SrCaCo(PO4)2 in P-1, at 600 K / r2SCAN+U / median free path (heat carriers): 7.7 nm / median speed (heat carriers): 2.8 km/s / median lifetime (heat carriers): 2.3 ps
TaAgNiCu in I-4m2 / r2SCAN-L / volume: 14.4 Å³ per atom
K<sub>3</sub>O<sub>6</sub>Sb<sub>2</sub>Sc in P-3m1 / r2SCAN meta-GGA / vibrational free energy (50 K): 50 meV/atom / vibrational free energy (100 K): 48 meV/atom / vibrational free energy (200 K): 34 meV/atom / vibrational free energy (298 K): 11 meV/atom / vibrational free energy (600 K): -99 meV/atom / vibrational free energy (1000 K): -302 meV/atom
CP<sub>2</sub>V<sub>4</sub> in P-62m / r2SCAN meta-GGA / elastic constant (C11): 380 GPa / elastic constant (C12): 137 GPa / elastic constant (C13): 154 GPa / elastic constant (C33): 344 GPa / elastic constant (C44): 164 GPa
FMoO in P3m1 / HSE06 hybrid DFT / computed band gap: 3.04 eV
pseudowollastonite-type BaGeO<sub>3</sub> in C2/c, Cl incorporated on the O sublattice, 8f position, fractional coordinates 0.22, 0.41, 0.39, synthesis conditions most favouring the defect / r2SCAN with HSE06 band edges / formation energy with Fermi level in mid gap: 1.38 eV
beta-Ga<sub>2</sub>O<sub>3</sub> in C2/m, Si incorporated on the O sublattice, 4i Wyckoff site with reduced coordinates (0.5, 0, 0.76) / r2SCAN with HSE06 band edges (remark: further charges may be stable) / emission width at 300 K (hole capture at charge +2): 0.68 eV
MgPd7As2 in I4/mmm / r2SCAN meta-GGA / interband ε2 (0.5 eV): 60 / interband ε2 (0.75 eV): 40 / interband ε2 (1 eV): 36 / interband ε2 (1.25 eV): 28 / interband ε2 (1.5 eV): 26 / interband ε2 (2 eV): 18
Cl<sub>7</sub>CoCs<sub>3</sub> in P2<sub>1</sub>/c / r2SCAN+U+rVV10 / mean electron mass: 3.60 electron masses
MgNiO<sub>9</sub>Ti<sub>3</sub>Zn in P3 / r2SCAN+U and HSE06 / largest shear thickness coupling k2: 0.1 % / largest clamped film e31f: 0.20 C/m² / largest harvesting figure: 0.2 GPa
BeCl<sub>4</sub>CsLi in P2<sub>1</sub>/m / r2SCAN+rVV10 / distance to the next valence band: 0.59 eV
Lu<sub>3</sub>Si<sub>5</sub> deposited on Si(111), with segregated Mo / r2SCAN with HSE06 band edges (remark: this method failed its lab check) / electron barrier: 0.31 eV / hole barrier: 0.81 eV
CuSi<sub>2</sub>Ti<sub>2</sub> in C2/m / r2SCAN meta-GGA / resistivity times mean free path along worst axis: 20.1 ×10⁻¹⁶ Ω m²
IrSnTe in P2<sub>1</sub>/c / r2SCAN shifted to the HSE06 gap / refractive index at long wavelengths: 4.22 / electronic permittivity: 17.8 / refractive index at 589 nm: 4.69 / birefringence at long wavelengths: 0.320 / birefringence at 589 nm: 0.503 / onset of direct absorption at 1 per μm: 1.26 eV
inverse perovskite Ba<sub>3</sub>OPb in Pm-3m / vdW-DF / bulk modulus: 36 GPa
FeO<sub>9</sub>P<sub>3</sub> in P2<sub>1</sub>2<sub>1</sub>2<sub>1</sub> / r2SCAN+U / volume: 11.7 Å³ per atom [experimental value: FeO9P3 (Cc): volume = 12.08 Å³/atom (diffraction)]